tetragonal BaTiO3(110) on top of cubic ZnSe(110) by r²SCAN+rVV10 -> W_sep 1.05 J/m2, minimum distance across the interface d_min 2.01 angstrom, potential step due to the interface dipole -1.88 eV
BaLa2TiO5 (Immm) by r²SCAN+U -> enthalpy of formation -3.34 eV per atom
Co2PdTe4 (Fd-3m) by r2SCAN meta-GGA -> total magnetic moment per atom 0.00 μB/atom
MgZn3O4 (Cm) by r²SCAN, quasi-harmonic to first order -> direction-averaged linear expansion coefficient α_L(300 K) computed with the r2SCAN functional 4.4 ppm/°C, mean α_L (r²SCAN, 300–1000 K) 6.1 ppm/°C, average Grüneisen parameter at 300 K (r2SCAN) 0.68, thermal pressure coefficient αK_T at 300 K calculated with r²SCAN 1.85 MPa/K
La6SnGe2Te3 (C2/m) by r²SCAN+rVV10 -> partial DOS of La 5d states at E_F per eV and La atom 0.11, partial DOS of La 4f states at E_F per eV and La atom 0.019, partial DOS of Sn 5s states at E_F per eV and Sn atom 0.00, partial DOS of Sn 5p states at E_F per eV and Sn atom 0.24, partial DOS of Ge 4s states at E_F per eV and Ge atom 0.00, partial DOS of Ge 4p states at E_F per eV and Ge atom 0.088
Ga5N2P3 (Imm2) by MACE-MPA-0 (machine-learned potential) -> V/N 16.8 Å^3/atom
L-antimony(III) oxyfluoride by HSE06 hybrid DFT -> ion-clamped dielectric constant 3.72, refractive index 1.93, birefringence Δn 0.308, normal-incidence reflectance below the band gap 0.101, optical polarizability 5.49 Å³ per formula unit
C4H6MnO6(010) slab (P2_12_12_1), top layer H, then HO, O, H (out of C2H), a half layer of H, 2 C (out of C2H) and O by r²SCAN+U+rVV10 -> surface relaxation Δz of the outer H atoms (relative to the slab center, outward positive) -0.23 angstrom
monazite-type calcium sulfate by r2SCAN meta-GGA -> incompressibility 76 GPa; vs experiment: CaSO4 (Cmcm): bulk modulus 54.9 GPa (295 K, Voigt-Reuss-Hill average of measured elastic constants)
VFeCo2 (R-3m) by r2SCAN meta-GGA -> density of states at the Fermi level 0.77 per eV per atom
BaAl2SiS6 (P1) by r2SCAN meta-GGA (remark: signs depend on the cell's orientation) -> e21 0.13 C m⁻², e22 -0.18 C m⁻², e23 -0.18 C m⁻², e24 -0.09 C m⁻², e25 -0.13 C m⁻², e26 -0.01 C m⁻²
Fr2SnTeSe2 (C2/m) by r²SCAN+rVV10 -> minimum tin–selenium bond distance d_min 2.47 angstrom, minimum tin–tellurium bond distance d_min 2.69 angstrom, minimum francium–selenium bond distance d_min 3.56 angstrom
Mn5Os3 (Cmmm) by r2SCAN meta-GGA -> incompressibility 186 GPa
NdMg12 (I4/mmm) by r2SCAN meta-GGA -> incompressibility 41 GPa
LiSc(BH4)4 (Ccc2) by r2SCAN meta-GGA -> electron band mass 7.10 m0
Rb2KInSb2 (Ibam) by r²SCAN+rVV10 -> E_hull 0.0 meV atom⁻¹, energy of cohesion 2.39 eV per atom, ρ_calc 3.94 g/cm^3, E_form (SOC) -0.584 eV per atom